Computed values

Calculations on a N_i center in Sm2O2(CN2) (P-3m1) with r2SCAN with HSE06 band edges (remark: further charges may be stable; 4f levels left out) yield a (0/-) level relative to the valence band maximum of 2.23 eV, a (0/-) level's depth below the conduction band minimum of 2.81 eV, a (-/2-) level relative to the valence band maximum of 3.21 eV, a (-/2-) level's depth below the conduction band minimum of 1.84 eV, a (2-/3-) level relative to the valence band maximum of 3.56 eV and a (2-/3-) level's depth below the conduction band minimum of 1.49 eV.
Calculations on 2H-MoTe2 with r2SCAN+rVV10 yield a mean atomic volume of 25.8 Å³ per atom. In the lab, it shows a volume of 24.96 Å³/atom (diffraction).
Calculations on Na3CeSn2Se6 (C2/m) with HSE yield a theoretical E_gap of 0.00 eV.
With r²SCAN, we obtain for Ti2Ni2Cu2GaAl (P-4m2) a stiffness coefficient c11 of 285 GPa, a stiffness coefficient c12 of 67.7 GPa, a stiffness coefficient c13 of 148 GPa, a stiffness coefficient c33 of 205 GPa, a stiffness coefficient c44 of 109 GPa and a stiffness coefficient c66 of 29.0 GPa.
With r2SCAN+rVV10, we obtain for PuS2Cl2 (C2/m) a Vzz(Cl) of -4.05 ×10²¹ V/m², an electric field gradient asymmetry η at the chlorine nucleus of 0.97, a Cl quadrupolar coupling constant CQ (absolute value) of 8.00 MHz and a highest-frequency Cl NQR line of 4.58 MHz.
Calculations on p-type transport in SrCa4Te5 (I4/mmm) with r2SCAN+SOC yield a thermopower at 600 K for a doping level of 1e+18 cm⁻³ of 541 μV K⁻¹, a thermopower at 600 K for a doping level of 1e+19 cm⁻³ of 344 μV K⁻¹, a thermopower at 600 K for a doping level of 1e+20 cm⁻³ of 160 μV K⁻¹ and a thermopower at 600 K for a doping level of 1e+21 cm⁻³ of 49 μV K⁻¹.
With r²SCAN, we obtain for Y3Rh2Ge3 (Cmcm) an occupation n_4p per Ge atom of 3.0 and an occupied Ge 4p band center relative to the Fermi level of -2.84 eV.
Calculations on P vacancy in CuPt-ordered InGaP2 (R3m) (site 3a at 0 0 0.62) with DD-RSH-CAM yield a (+/0) level relative to the valence band maximum of 0.99 eV, a (+/0) level's depth below the conduction band minimum of 0.57 eV, a (0/-) level relative to the valence band maximum of 1.09 eV and a (0/-) level's depth below the conduction band minimum of 0.48 eV.
Calculations on holes in Cu2MgSnS4 (I-42m) with HSE06+SOC yield a thermopower at 600 K for a doping level of 1e+18 cm⁻³ of 702 μV K⁻¹, a thermopower at 600 K for a doping level of 1e+19 cm⁻³ of 504 μV K⁻¹, a thermopower at 600 K for a doping level of 1e+20 cm⁻³ of 309 μV K⁻¹ and a thermopower at 600 K for a doping level of 1e+21 cm⁻³ of 135 μV K⁻¹.
With r²SCAN, we obtain for scheelite-type LuVO4 (I41/a) a ratio of bulk modulus to shear modulus of 2.47, a longitudinal wave speed cL of 5.99 km/s, a transverse speed of sound of 3.07 km/s, an average sound velocity of 3.44 km/s, a T_Debye of 456 K and a κL,min of 1.3 W m⁻¹ K⁻¹.
Calculations on double perovskite Ba2InNbO6 with r²SCAN yield a strongest IR peak position of 560 cm-1, an intensity of the strongest infrared line of 4287 km/mol, a total infrared intensity of 11663 km/mol and a frequency of the highest polar LO mode of 712 cm-1.
With r2SCAN+rVV10 shifted to the HSE06 gap, we obtain for C14H34N12O12S4 (P-1) a direct-transition absorption onset at α = 1 × 10⁴ cm⁻¹ of 5.13 eV, a theoretical onset–gap separation (E_onset − E_gap) of 0.00 eV, a direct-transition absorption onset at α = 10 × 10⁴ cm⁻¹ of 5.14 eV, a direct optical absorption coefficient α at λ = 589 nm of 0.00 per μm and a theoretical maximum power conversion efficiency of a 0.5 μm thick solar cell from direct absorption of 0.0 %.
Calculations on MnFe3Al2 (Cmmm) with GGA-PBEsol yield a resistivity ρ at 300 K of 28.0 μΩ-cm.
With GGA-PBEsol, we obtain for KInS2 (C2) an average electron effective mass of 0.36 m_e.
Calculations on Y6SbAs2P3 (C2/m) with r²SCAN yield a compression modulus of 82 GPa.
With r2SCAN+rVV10, we obtain for Cu2CdSnTe3Se (Cm) a modulus of rigidity of 21 GPa and a Young's modulus of 55 GPa.
Calculations on CuSnF6 (P-1) (at a temperature of 300 K) with r²SCAN yield a lattice thermal conductivity κL of 4.1 W m⁻¹ K⁻¹, a lattice contribution to thermal conductivity in the isotopically pure limit of 4.2 W m⁻¹ K⁻¹, a lattice thermal conductivity of a polycrystal with 100 nm grains of 3.4 W m⁻¹ K⁻¹, a phonon thermal diffusivity of 1.6 mm²/s, a constant-volume heat capacity of 2.64 MJ/(m³ K) and a mode-heat-capacity-weighted average anharmonic linewidth as a percentage of frequency of 3.7.
Calculations on C8H4N8Tl2 (C2/c) with r2SCAN+rVV10 yield a convex hull distance ΔE_hull of 243 meV per atom, a cohesion energy of 5.06 eV atom⁻¹, a D_calc of 3.91 g/cc and a SOC-corrected formation energy of 0.146 eV atom⁻¹.
With r2SCAN+rVV10, we obtain for HfBr4 (P2/c) an enthalpy of formation of -1.57 eV atom⁻¹. When HfBr4 (Pa-3) is measured, the formation enthalpy is -767.3 kJ/mol, or -1.591 eV/atom (298.15 K).
With r²SCAN, we obtain for Fe5Ir4 (I4/mmm) a ⟨σ_abs⟩/V over the 400–700 nm band for a small sphere in H₂O of 8.8 μm² per μm³.
Calculations on Y4GaTeS2 (P2/m) with r²SCAN yield a mean atomic volume of 24.4 Å³ per atom.
Calculations on Zn2In2O5 (R3m) with r²SCAN yield a stiffness coefficient c11 of 235 GPa, a stiffness coefficient c12 of 160 GPa, a stiffness coefficient c13 of 95.8 GPa, a stiffness coefficient c33 of 223 GPa, a stiffness coefficient c44 of 47.4 GPa and a stiffness coefficient c14 of 0.1 GPa.
Calculations on CaCuScTeSe2 (Cmcm) with r²SCAN yield a mean atomic volume of 23.9 Å³ per atom.
With r2SCAN shifted to the HSE06 gap, we obtain for Mg2V2O7 (C2/c) a n∞ of 1.91, a high-frequency relative permittivity of 3.65, an index of refraction at 589 nm of 1.96, a Δn(λ → ∞) of 0.072, a birefringence value (Δn) at λ = 589 nm of 0.074 and a constringence of 24.